Computed values

crystal & symmetry & system & theory & remark & result & experiment \\
\hline
orthorhombic NiO₄VZn & Imma, orthorhombic & - & r2SCAN+U shifted to the HSE06 gap & - & refractive index n (λ → ∞) 2.22; high-frequency relative permittivity 4.92; refractive index at a wavelength of 589 nm 2.34; long-wavelength Δn 0.276; birefringence value (Δn) at λ = 589 nm 0.358; direct absorption edge (α = 1 μm⁻¹) 2.77 eV & - \\
hexagonal LuPPt & P-6m2, hexagonal & - & r²SCAN & - & electronic density of states at the Fermi level N(E_F) 0.32 per eV per atom & - \\
tetragonal SrHfO3 & I4/mcm & electrons & r2SCAN + spin-orbit coupling & - & peak relaxation-time-normalized power factor at 300 K with S at least 100 μV K⁻¹ in absolute value 6.2 ×10¹⁰ W/(m K² s); peak relaxation-time-normalized power factor at 600 K with S at least 100 μV K⁻¹ in absolute value 26 ×10¹⁰ W/(m K² s) & - \\
Y3O4Br & Cmcm & C on O's site, site 8f at 0 0.27 0.09, in the growth that favours it most & r2SCAN with HSE06 band edges & further charges may be stable & charge-state -2 formation energy (E_F at the VB maximum) 11.38 eV & - \\
orthorhombic CuGeHf & Pnma, orthorhombic & - & r²SCAN & - & unscreened Drude plasma frequency ħω_p 3.28 eV; lowest unscreened intraband plasma energy over electric-field directions 2.96 eV; lowest plasmon energy ħω_pl 18.13 eV; solar-weighted absorptance of an optically thick sample 49 %; T_vis of a 10 nm film 22 %; hyperbolic window width 0.00 eV & - \\
cubic ruthenium(VIII) oxide & - & NSP calculation & r2SCAN+rVV10 & - & enthalpy of formation -0.69 eV/atom & RuO4 (phase not stated): formation enthalpy = -239.3 kJ/mol \\
BaCaTe4 & P4/nbm & - & HSE06 + spin-orbit coupling & - & a-axis Seebeck coefficient α_a (undoped, T = 600 K) 29 μV K⁻¹; a-axis Seebeck coefficient α_a (undoped, T = 900 K) 10 μV K⁻¹; intrinsic S_cc(600 K) 104 μV K⁻¹; intrinsic S_cc(900 K) 26 μV K⁻¹ & - \\
orthorhombic BaBi₂CaMg & Cmc2₁, orthorhombic & - & HSE06 + spin-orbit coupling & - & intrinsic σ/τ along c at 300 K 0.15 ×10¹⁸ per Ω m s; intrinsic σ/τ along c at 600 K 0.94 ×10¹⁸ per Ω m s; intrinsic σ/τ along c at 900 K 2.1 ×10¹⁸ per Ω m s & - \\
orthoferrite TmFeO₃ & - & - & GGA-PBEsol & - & volume 10.7 Å3/atom & volume = 11.10 Å³/atom (diffraction) \\
BaCu2GeSeS3 & P1 & holes & HSE06 + spin-orbit coupling & - & maximum PF/τ at 300 K 3.4 ×10¹⁰ W/(m K² s); maximum PF/τ at 600 K 8.9 ×10¹⁰ W/(m K² s); maximum PF/τ at 900 K 15 ×10¹⁰ W/(m K² s) & - \\
tetragonal HfNiY & P4/nmm, tetragonal & neutral yttrium self-interstitial, supercell size: 24 atoms, reference: pure elements & SevenNet-l3i5 (machine-learned potential) & doubtful: it relaxed to a cell whose proportions differ from the given one's by over 8% & formation energy E_f 2.25 eV & - \\
tetragonal Fe₂Ni₃Zn & P4/mmm, tetragonal & - & r²SCAN & - & magnetisation μ_0M 1.25 T; electron spin polarisation at ε_F -41 % & - \\
SrPdAg4 & P-6m2 & -2% biaxial strain in the (10-10) plane & r²SCAN & - & cell parameter along the c axis 4.478 Å; volumetric mass density 8.474 g/cm³; avg. NN distance r_NN 2.828 Å; smallest first-neighbour distance of strontium 3.202 Å; longest Sr bond length in the first coordination shell 3.629 Å; lattice strain perpendicular to the (10-10) planes 2.165 % & - \\
monoclinic HfS₄Zr & P2/m, monoclinic & -3% strain applied along the [010] axis & SevenNet-0+D3(BJ) (machine-learned potential) & without LO-TO splitting & highest optical phonon frequency at Γ 342 1/cm & - \\
hexagonal Ca₃In & P6₃/m, hexagonal & - & r2SCAN, with independent particles & - & optical constant k of the film at 365 nm 1.86; thin-film refractive index (n) at λ = 365 nm 1.19 & - \\
tetragonal CaCoN & P4/mmm, tetragonal & - & r²SCAN & - & ab-plane effective electron mass 0.33 m₀; electron effective mass m_e* along the c direction 1.5 m₀ & - \\
tetragonal Ga₂MgTe₄ & I-4, tetragonal & - & r2SCAN shifted to the HSE06 gap + spin-orbit coupling & - & refractive index at 589 nm (E ⊥ c) 3.26; c-axis refractive index at 589 nm 3.32 & - \\
P-3m1 HfS2(0001) on C2/c SrSiO3(10-1) & - & - & r2SCAN+rVV10 & - & separation work 0.548 J/m2; shortest interatomic distance across the interface 2.08 Å; interfacial dipole 1.26 eV & - \\
TaPd2 on c-BN(110) & - & - & r2SCAN with HSE06 band edges & this method failed its lab check & n-type SBH 2.99 eV; p-type SBH 2.79 eV & - \\
NaBa4CuO4(CO3)2 & I-42m & - & r²SCAN & - & main component V_zz of the EFG tensor at C 3.08 ×10²¹ V/m²; asymmetry parameter of the electric field gradient at C 0.10 & - \\
triclinic F₄N₂Sn & P-1, triclinic & - & r2SCAN+rVV10 & - & stiffness coefficient c45 1.1 GPa; stiffness coefficient c46 0.1 GPa; stiffness coefficient c56 -1.2 GPa & - \\
orthorhombic S₃SnSr & Pnma, orthorhombic & tin-on-sulfur antisite, Wyckoff position 4c at (0.47, 0.25, 0.1), growth conditions giving the defect its lowest formation energy & r2SCAN with HSE06 band edges & further charges may be stable & charge-state +4 formation energy (E_F at the VB maximum) -0.67 eV; charge-state +3 formation energy (E_F at the VB maximum) 0.06 eV; charge-state +2 formation energy (E_F at the VB maximum) 0.71 eV; charge-state +1 formation energy (E_F at the VB maximum) 1.62 eV; charge-state -1 formation energy (E_F at the VB maximum) 4.24 eV & - \\
monoclinic K₂MgSe₄Zn₂ & C2/m, monoclinic & - & r2SCAN+rVV10 & - & stiffness coefficient c44 15.6 GPa; stiffness coefficient c55 17.2 GPa; stiffness coefficient c66 19.2 GPa; stiffness coefficient c15 -3.4 GPa; stiffness coefficient c25 2.5 GPa; stiffness coefficient c35 0.2 GPa & - \\
orthorhombic AlAs₂K₆ & Ibam, orthorhombic & wavelength: 555, thickness: 200 & r2SCAN, for the best-conducting or the mean polarisation & above a zero of ε1 at 1.29 eV that is too damped to count & lowest plasmon energy for the most conductive or the average polarisation 7.37 eV & - \\